Within r2SCAN with independent particles and HSE06's gap, at long wavelengths, Y3Zr9Pt9Au3Sb14As2 in R3 is found to have a zero-frequency birefringence at the independent-particle level of 0.023 and a long-wavelength refractive index (IPA) of 4.88.

tetragonal Ti2Rh9Zn in P4/mmm was studied in r2SCAN meta-GGA, where its computed band gap equals 0.00 eV.

monoclinic KUSiO5(OH) in P21 was studied in r2SCAN meta-GGA, where its energy offset between the first and second valence bands equals 0.00 eV.

Within DD-RSH-CAM, as a correction to r2SCAN+rVV10, the (100) surface of orthorhombic GeS in Pnma is found to have a surface DD-RSH-CAM ionization potential of 5.08 eV and a surface electron affinity (EA) from the DD-RSH-CAM hybrid functional of 3.43 eV. Measurements on GeS (Pnma) find a surface electron affinity of 4.11 eV (photoemission ionisation energy minus band gap). Measurements on GeS (orthorhombic layered, Pnma) find a surface ionisation energy of 5.74 eV (XPS).

Within r2SCAN meta-GGA, cubic CaCdO2 in Fd-3m is found to have a ΔH_f of -2.25 eV atom⁻¹.

Within r2SCAN meta-GGA, rhombohedral Sr2Pt3O8 in R-3m is found to have a Fröhlich polaron coupling constant for holes of 2.01, a hole polaron binding energy of 111 meV, a m* (hole polaron) of 3.2 m0 and a ⟨ħω_LO⟩ of 53 meV.

tetragonal Ta5Fe in P4/mmm was studied in PBEsol+DMFT, where its maximum long-time d-shell magnetic moment in the paramagnetic phase equals 0.470 Bohr magnetons, its largest unscreened (instantaneous) d-shell local moment equals 1.828 Bohr magnetons and its quasiparticle mass enhancement equals 1.198.

monoclinic NaLi3Np2S6 in C2/m was studied in r2SCAN meta-GGA, where its E above hull equals 43 meV per atom, its E_coh equals 4.37 eV atom⁻¹, its ρ_calc equals 4.74 g/cm^3 and its formation energy per atom including spin-orbit coupling equals -1.677 eV atom⁻¹.

MnRuPdAl in F-43m was studied in r2SCAN + spin-orbit coupling, where its anisotropy constant K equals 0.99 MJ/m³ and its magnetic anisotropy ΔE equals 0.34 meV per magnetic atom.

orthorhombic CoP3O9 in P212121 was studied in r2SCAN+U, where its E above hull equals 9 meV per atom and its ρ_calc equals 3.28 g/cm^3.

monoclinic Li5TaO5 in C2/m (at T = 300 K) was studied in r2SCAN meta-GGA, where its frequency at which the normalised accumulated lattice thermal conductivity reaches 50% equals 76 1/cm and its frequency at which the normalised accumulated lattice thermal conductivity reaches 90% equals 269 1/cm.

monoclinic Zr2IrSi in P21/m was studied in r2SCAN meta-GGA, where its CIELAB lightness L* equals 76, its CIELAB red-green coordinate a* equals -1, its b* (CIELAB color) equals 7 and its CIELAB chroma C* equals 7.